Computed values

Y$_{3}$Rh$_{9}$B$_{2}$As [P$\bar{3}$m1, no. 164] was studied in DFT-r2SCAN, where its mean ε2 over 800–2500 nm (interband only, no Drude term) equals 22.
Sc$_{4}$ZnIn$_{3}$ [P4/mmm, no. 123] was studied in DFT-r2SCAN (remark: metallic, and in good metals electrons carry most of the heat), where its B/G equals 1.99, its longitudinal speed of sound equals 4.64 km/s, its shear sound velocity equals 2.55 km/s, its mean acoustic wave velocity equals 2.84 km/s, its Debye temperature T$_{D}$ equals 305 K and its minimum lattice thermal conductivity κ$_{min}$ equals 0.70 W m⁻¹ K⁻¹.
TiO$_{2}$(101) (I4$_{1}$/amd) with a SrAg$_{5}$(10$\bar{1}$0) (P6/mmm) overlayer was studied in r2SCAN+rVV10, where its shortest film–substrate distance equals 2.42 Å and its interfacial dipole equals -1.90 eV.
Within rVV10, C$_{24}$H$_{14}$N$_{2}$O$_{2}$Te$_{2}$ [P2$_{1}$/c, no. 14] is found to have a lowest optical phonon frequency at Γ (imaginary shown as negative) of 15.08 cm-1.
Within r2SCAN+rVV10, C$_{5}$H$_{5}$ClCuN$_{3}$O$_{2}$ [P2$_{1}$/c, no. 14] is found to have a N 2p electron count per atom (filled states) of 3.0, a DOS-weighted average of E − E$_{VBM}$ over occupied N 2p states of -7.29 eV, a H 1s electron count per atom (filled states) of 0.5, a DOS-weighted average of E − E$_{VBM}$ over occupied H 1s states of -7.96 eV, a Cl 3p electron count per atom (filled states) of 5.6 and a DOS-weighted average of E − E$_{VBM}$ over occupied Cl 3p states of -4.22 eV.
Measurements on SiC (P63mc) find an electron mass of 0.61 m_e (6H). Within DFT-r2SCAN, moissanite-6H (silicon carbide) (remark: doubtful: the k-points may have missed a band edge, or a crossing of bands) is found to have an electron effective mass m* of 0.59 m₀.
When CuAlS2 (I-42d) is measured, the highest zone-centre phonon is 446 cm⁻¹ (single crystal, 300 K, Raman scattering). Within r2SCAN+D4, copper aluminum disulfide [P6$_{3}$/mmc, no. 194] (remark: without LO-TO splitting) is found to have a top zone-centre optical mode of 510 cm-1.
Within r2SCAN+rVV10, Cs$_{3}$TeO$_{4}$Cl [P$\bar{4}$3m, no. 215] is found to have a formation energy relative to the convex hull of 78 meV/atom, an atomization energy per atom of 3.62 eV per atom, a ρ$_{calc}$ of 3.93 g/cm3 and a ΔH$_{f}$ (incl. SOC) of -1.667 eV per atom.
NaLiFe2Sn4O12 [C2] was studied in r2SCAN+U, where its largest atom-resolved magnetic moment equals 4.00 Bohr magnetons, its saturation magnetization equals 0.00 T and its ferromagnetic stabilization energy relative to the lowest competing magnetic order equals -6 meV per magnetic atom.
Within r2SCAN+rVV10, a neutral Cd monovacancy (VCd) in chalcopyrite cadmium tin phosphide (cadmium-rich environment) is found to have an E$_{f}$ of 2.91 eV.
As$_{4}$Se$_{5}$ [P2$_{1}$/m, no. 11] (at the lattice parameters of As$_{4}$S$_{5}$) was studied in rVV10 (remark: without LO-TO splitting), where its top zone-centre optical mode equals 237 cm-1.
a TiTa$_{2}$C$_{2}$(110) slab [C2/c, no. 15] (13.3 Å thin film) was studied in DFT-PBEsol, where its work function φ equals 3.86 eV.
Within DFT-r2SCAN, RhGa/ZnO(10$\bar{1}$0) is found to have an interfacial energy of 1.24 J/m2.
Within DFT-r2SCAN, PuTaN$_{3}$ [Pnma, no. 62] is found to have a formation energy relative to the convex hull of 0.0 meV/atom, an atomization energy per atom of 6.55 eV per atom, a ρ$_{calc}$ of 12.48 g/cm3 and a ΔH$_{f}$ (incl. SOC) of -1.457 eV per atom.
W$_{2}$Co$_{3}$Al [Cmmm, no. 65] was studied in DFT-HSE06, where its lowest optical phonon frequency at Γ (imaginary shown as negative) equals -36.20 cm-1.
A neutral Ag vacancy in AgIrS2 [P21/m] (Ag-rich) was studied in DFT-r2SCAN, where its E$_{f}$ equals 0.84 eV.
a dittmarite-type NH$_{4}$CoPO$_{4}$·H$_{2}$O(110) slab (top layer H, then half a plane of H, O and O, from the bulk band edges) was studied in r2SCAN+U+rVV10, where its surface ionization energy equals 5.32 eV.
Within r2SCAN+rVV10 with HSE06 band edges, MnO$_{2}$(100) (P4$_{2}$/mnm) on a Cu$_{2}$HgSiTe$_{4}$(110) (I$\bar{4}$2m) substrate is found to have a valence-band edge of MnO$_{2}$ above that of Cu$_{2}$HgSiTe$_{4}$ of -1.32 eV and a conduction-band edge of MnO$_{2}$ above that of Cu$_{2}$HgSiTe$_{4}$ of -0.24 eV.
Within diffusion Monte Carlo on cohesion (with LDA's fixed nodes), orthorhombic Ba4AsBr5 [Immm] is found to have a diffusion Monte Carlo cohesive energy of 4.06 eV per atom.
A substitutional O impurity at the Se site (OSe) in Sb$_{4}$(P$_{2}$Se$_{6}$)$_{3}$ [P2$_{1}$/c, no. 14] (crystallographic site 4e at (0.43, 0.14, 0.38), synthesis conditions most favoring the defect) was studied in r2SCAN+rVV10 with HSE06 band edges (remark: further charges may be stable), where its defect formation energy E^f for a mid-gap Fermi level equals 0.64 eV.
Within DFT-HSE06, NaYCl$_{4}$ [P$\bar{1}$, no. 2] is found to have a theoretical min. direct gap of 5.86 eV and a theoretical E$_{gap}$ with SO coupling of 5.80 eV.
Within DFT-r2SCAN, In$_{4}$PS$_{8}$ [F$\bar{4}$3m, no. 216] is found to have a transport spin polarization (negative if minority spins dominate) of 0.00 %, a minimum plasma energy ħω_p over all directions of 2.18 eV, an intraband plasma frequency maximised over crystal directions of 2.18 eV, a ρλ product of 62.4 10⁻¹⁶ Ω m², a ρλ along the best axis of 62.4 10⁻¹⁶ Ω m² and a ρλ along the worst axis of 62.4 10⁻¹⁶ Ω m².
Within DFT-r2SCAN, Ca3UP4 [P2/c] is found to have a formation energy relative to the convex hull of 57 meV/atom, an atomization energy per atom of 4.45 eV per atom, a ρ$_{calc}$ of 4.19 g/cm3 and a ΔH$_{f}$ (incl. SOC) of -1.312 eV per atom.
Within r2SCAN+rVV10 shifted to the HSE06 gap, SnCl$_{2}$·2H$_{2}$O [P2$_{1}$/c, no. 14] is found to have a n(0) of 1.86, a high-frequency dielectric constant of 3.46, an index of refraction at 589 nm of 1.91, a Δn(λ → ∞) of 0.127, a birefringence at 589 nm of 0.147 and an Abbe number V$_{d}$ of 23.